Formula & Space group & Functional & Result & measured \\
\hline
ZrVS4 & Pc, No. 7 & PBEsol+DMFT & electronic heat capacity coefficient γ 48.888 mJ/(mol K²) & - \\
Sr5AgZn4 & P4/mmm, No. 123 & r2SCAN & energy above hull 44 meV/atom; cohesive energy 1.95 eV/atom; states at Fermi level 0.71 per eV per atom; unenhanced Sommerfeld coefficient 16.8 mJ/(mol K²); density 4.56 g/cm³ & - \\
CoNiAl2 & P4/mmm, No. 123 & r2SCAN & energy above hull 0.0 meV/atom; cohesive energy 4.76 eV/atom; states at Fermi level 0.25 per eV per atom; unenhanced Sommerfeld coefficient 2.40 mJ/(mol K²); density 6.11 g/cm³ & - \\
TiV3Ga2 & C2/m, No. 12 & r2SCAN & energy above hull 88 meV/atom; cohesive energy 4.34 eV/atom; states at Fermi level 0.49 per eV per atom; unenhanced Sommerfeld coefficient 6.90 mJ/(mol K²); density 6.48 g/cm³ & - \\
rhombohedral Bi & R-3m & PBEsol & lowest optical phonon at the zone centre (negative if imaginary) 65.85 cm⁻¹; mean linear thermal expansion coefficient at 300 K 9.678 10⁻⁶/K; mean Grüneisen parameter at 300 K 0.902; heat capacity at constant pressure at 300 K 25.03 J/(mol K); entropy at 298.15 K 55.72 J/(mol K) & linear thermal expansion coefficient = 13.4 10⁻⁶/K (298 K), Grüneisen parameter = 1.1, heat capacity = 25.5 J/(mol K) (298.15 K, evaluated compilation), standard entropy = 56.7 J/(mol K) (298.15 K, evaluated compilation) \\
Pd2Au13 & P-1 & r2SCAN & energy above hull 3 meV/atom; cohesive energy 3.56 eV/atom; states at Fermi level 0.28 per eV per atom; unenhanced Sommerfeld coefficient 10.1 mJ/(mol K²); density 17.9 g/cm³; formation energy with spin-orbit coupling -0.051 eV/atom & - \\
CaNiGe & P4/nmm & r2SCAN & energy above hull 22 meV/atom; cohesive energy 4.10 eV/atom; states at Fermi level 0.69 per eV per atom; unenhanced Sommerfeld coefficient 4.92 mJ/(mol K²); density 4.98 g/cm³ & - \\
SrPd2Ga3 & P6/mmm & r2SCAN & energy above hull 61 meV/atom; cohesive energy 3.73 eV/atom; states at Fermi level 0.49 per eV per atom; unenhanced Sommerfeld coefficient 7.02 mJ/(mol K²); density 7.58 g/cm³ & - \\
Ba2GaSe3 & P2_1/m, No. 11 & PET-MAD, harmonic, at constant volume, on a structure that the potential relaxed and DFT didn't & harmonic heat capacity at 298 K by a learned potential 145.2 J/(mol K) & - \\
Ru2TiSi & P4/mmm, No. 123 & r2SCAN & energy above hull 79 meV/atom; cohesive energy 6.38 eV/atom; states at Fermi level 0.04 per eV per atom; unenhanced Sommerfeld coefficient 0.40 mJ/(mol K²); density 8.72 g/cm³ & - \\
CaWO4 (calcium wolframate) & P2/c, No. 13 & PBEsol & lowest optical phonon at the zone centre (negative if imaginary) 80.64 cm⁻¹; mean linear thermal expansion coefficient at 300 K 9.141 10⁻⁶/K; mean Grüneisen parameter at 300 K 0.717; heat capacity at constant pressure at 300 K 113.28 J/(mol K); entropy at 298.15 K 122.10 J/(mol K) & CaWO4 (scheelite, I41/a): linear thermal expansion coefficient = 14.1 10⁻⁶/K (polycrystal, 298 to 1123 K, dilatometry), heat capacity = 116 J/(mol K) (292 to 323 K); CaWO4 (tetragonal, I41/a): Grüneisen parameter = 1.13 (295 K, Hill average of measured adiabatic single-crystal elastic constants), standard entropy = 126 J/(mol K) \\
HfNiSb & P-6m2, No. 187 & r2SCAN & energy above hull 217 meV/atom; cohesive energy 4.95 eV/atom; states at Fermi level 0.68 per eV per atom; unenhanced Sommerfeld coefficient 4.83 mJ/(mol K²); density 10.92 g/cm³; formation energy with spin-orbit coupling -0.427 eV/atom & - \\